First-principles data

* CaN2 (calcium nitride) (space group I4/mmm), on the lattice of SrN2: HSE12 computed VBM–CBM gap 0.00 eV
* MgSn2O3 (magnesium tin oxide) (space group Pnma), Sb on the Sn site, site 4c at 0.36 0.25 0.83, in the growth that favours it most: r2SCAN with HSE06 band edges charge-state -1 formation energy (E_F at the VB maximum) 2.67 eV, charge-state -2 formation energy (E_F at the VB maximum) 4.23 eV, charge-state -3 formation energy (E_F at the VB maximum) 5.43 eV
* Cr3Si-type Nb3Sb, +1.2% biaxial strain in the (110) plane: HSE06 cell volume per atom 18.4 Å³ per atom [experimental value: unstrained Nb3Sb (Pm-3n): volume 18.24 Å³/atom (diffraction)]
* intermetallic Y3ThRu4 (space group R-3m): r²SCAN plasma frequency 4.37 eV, RMS Fermi velocity 5.72 ×10⁵ m/s, figure of merit ρ_0λ 15.4 ×10⁻¹⁶ Ω m², min. plasma freq. 4.34 eV, largest principal value of ω_p 4.38 eV, ρλ along the most favorable axis 14.8 ×10⁻¹⁶ Ω m²
* intermetallic Tb2Pd2Pb (space group P4/mbm): r²SCAN Pd–Pd nearest-neighbor distance 2.76 Å, closest Tb–Pd contact distance 2.89 Å, closest Pd–Pb contact distance 3.09 Å
* MgVBr4 (space group P2/m): r2SCAN+U+rVV10 distance to the convex hull 0.0 meV/atom, density 4.20 g/cc
* NaV2O5 (sodium vanadium oxide) (space group P21/m): PBEsol cell volume per atom 15.6 Å³ per atom [experimental value: NaV2O5 (Pmmn): volume 12.12 Å³/atom (diffraction)]
* cubic double perovskite Ba2O6ScTa: r²SCAN net spin moment 0.00 μB per atom
* SrMgPd2Si2 (strontium magnesium palladium silicide) (space group P-3m1): r²SCAN electron occupation of the 4d subshell per palladium atom 9.4, barycentre of the filled part of the Pd 4d band referenced to the Fermi energy -3.88 eV, electron occupation of the 3p subshell per silicon atom 3.4, barycentre of the filled part of the Si 3p band referenced to the Fermi energy -2.96 eV
* EuCdGeSe4 (space group Ama2): vdW-DF-cx cell volume per atom 26.2 Å³ per atom
* CeFe2Si2 (cerium iron silicide) (space group I4/mmm): r²SCAN on-site magnetic moment m_Ce 0.69 Bohr magnetons, on-site magnetic moment m_Fe 2.70 Bohr magnetons, on-site magnetic moment m_Si -0.06 Bohr magnetons
* LaNi12B6 (lanthanum nickel boride) (space group Cmc21): HSE06 net spin moment 0.05 μB per atom